## In₃LiF₆ in Fm3̄m
r²SCAN results
E above hull: 74 meV per atom
E_coh: 3.85 eV atom⁻¹
density: 5.26 g/cc

## GaRu₅Ta₄ in P4/mmm
r²SCAN results
total spin magnetic moment with spin-orbit coupling: 0.78 μB per formula unit

## FeSc₃Ca in Pm3̄m
r²SCAN results
μ_Sc: 0.17 Bohr magnetons
μ_Fe: -1.12 Bohr magnetons

## CsPtUO6 in Imma
r²SCAN results
interband part of Im ε(ω) at a photon energy of 3 eV: 5.2
interband part of Im ε(ω) at a photon energy of 5 eV: 4.5

## weberite-type TaY₃O₇ in C222₁, temperature: 1600
PET-MAD, by heating in classical dynamics results
temperature of the first symmetry change of the time-averaged structure in molecular dynamics with a universal interatomic potential: 150 K

## Tl2HgSnSe4 in I-42m
r2SCAN with spin–orbit coupling results
remark: The undoped crystal's own electrons and holes change the coefficient by 10 μV/K or more up to 10¹⁹ per cm³ at 900 K, and the second set's often at heavier doping and lower temperature too. Those values hang on the gap, and on giving electrons and holes the same relaxation time. r2SCAN usually makes a gap too narrow. HSE06 gives these bands a gap of 0.91 eV
600 K thermoelectric power (TEP) without doping: -139 μV/K
900 K thermoelectric power (TEP) without doping: -138 μV/K

## AlLi₂Br₅ in Pnnm
r2SCAN+rVV10 results
heat of formation: -1.46 eV atom⁻¹

## BiNaSTe in R3m
DSH results
computed bandgap energy: 2.10 eV

## Mg₂BaSe₃ in Immm, mobile holes (h⁺)
r2SCAN with spin–orbit coupling results
thermopower at 300 K for a doping level of 1e+18 cm⁻³: 410 μV/K
thermopower at 300 K for a doping level of 1e+19 cm⁻³: 220 μV/K
thermopower at 300 K for a doping level of 1e+20 cm⁻³: 77 μV/K
thermopower at 300 K for a doping level of 1e+21 cm⁻³: 71 μV/K

## Au₄AgSr₂Ge₃ in P4̄m2
r²SCAN results
Sr 4d contribution to N(EF) in states per eV per Sr atom: 0.33
Ag 4d contribution to N(EF) in states per eV per Ag atom: 0.044
Au 5d contribution to N(EF) in states per eV per Au atom: 0.11
Ge 4s contribution to N(EF) in states per eV per Ge atom: 0.047
Ge 4p contribution to N(EF) in states per eV per Ge atom: 0.52

## Pm-3m Pd3Sn(111) on P63/mmc Ti(0001)
r2SCAN+rVV10 results
work of interfacial separation: 4.46 J m⁻²
shortest interfacial contact distance: 2.68 Å
Φ(film) − Φ(substrate): -0.03 eV

## WV₂SnO₈ in Cmmm
r2SCAN+U results
EFG Vzz (Sn): -18.4 ×10²¹ V/m²
η of the EFG at Sn: 0.39
EFG Vzz (V): -8.87 ×10²¹ V/m²
η of the EFG at V: 0.01
magnitude of the V quadrupole coupling constant: 11.1 MHz
highest V NQR frequency: 2.39 MHz

## In₅Li₂ in P4/mbm
r²SCAN results
reflectivity at 450 nm: 88 %
reflectivity at 550 nm: 88 %
reflectivity at 633 nm: 87 %
reflectivity at 650 nm: 87 %

## NaCsS in P4/nmm
r2SCAN+rVV10 results
nearest-neighbour bond length d(Na–S): 2.81 Å
nearest-neighbour bond length d(Cs–S): 3.56 Å

## In2O3 in Pbcn
r²SCAN results
heat of formation: -1.81 eV atom⁻¹
measured: In2O3 (cubic, Ia-3): formation enthalpy -925.79 kJ/mol (298.15 K)

## YAg on top of CdZnTe₂(001)
r2SCAN with HSE06 band edges results
remark: this method failed its lab check
φBp: 0.94 eV

## rhombohedral Bi₂Se₃(0001) with a trigonal SrMg₂Bi₂(0001) overlayer
r2SCAN+rVV10 results
work of interfacial separation: 0.455 J m⁻²
shortest interfacial contact distance: 2.81 Å
interfacial dipole shift: -0.710 eV

## MnP-type CrP in Pnma, no spin
r²SCAN results
cell volume per atom: 12.0 Å³/atom
measured: CrP (Pnma): volume 12.47 Å³/atom (diffraction)

## MgAl14O18(NO3)2(OH)6 in P-1
HSE results
computed direct gap Eg^dir: 2.63 eV

## SrPdIn3 in I4mm
r²SCAN results
width of the hyperbolic region: 0.00 eV
average interband ε₂ between 800 and 2500 nm: 29

## Zr₃Ge₀.₂₅As₀.₇₅ in P4₂/n, substitutionally disordered alloy
r²SCAN results
average Zr–Ge nearest-neighbor distance: 2.84 Å
average Zr–As nearest-neighbor distance: 2.83 Å

## ZnGdCsSe₃ in Cmcm
r2SCAN+rVV10 results
C44: 8.9 GPa
C55: 24.0 GPa
C66: 17.6 GPa

## GaK₃P₂ in Ibam
ensemble Monte Carlo (on r2SCAN's valleys corrected by HSE06) results
electron velocity roll-off from the peak field Ep to 2E_p: 34 %
electron peak velocity v_peak: 1.28 10⁷ cm/s
electric field to reach 90% of the maximum electron drift velocity: 48 kV/cm
μe along the field (Monte Carlo): 270 cm² V⁻¹ s⁻¹
threshold field Eth for peak electron velocity: 63 kV/cm
mean electron energy ⟨E⟩ (F = 100 kV/cm): 0.401 eV

## V₂Rb₃Cl₂F₅ in I4/mmm
r2SCAN+U results
average Bader volume of Rb: 23.3 Å3
average Bader volume of V: 10.8 Å3
average Bader volume of Cl: 31.3 Å3
average Bader volume of F: 14.1 Å3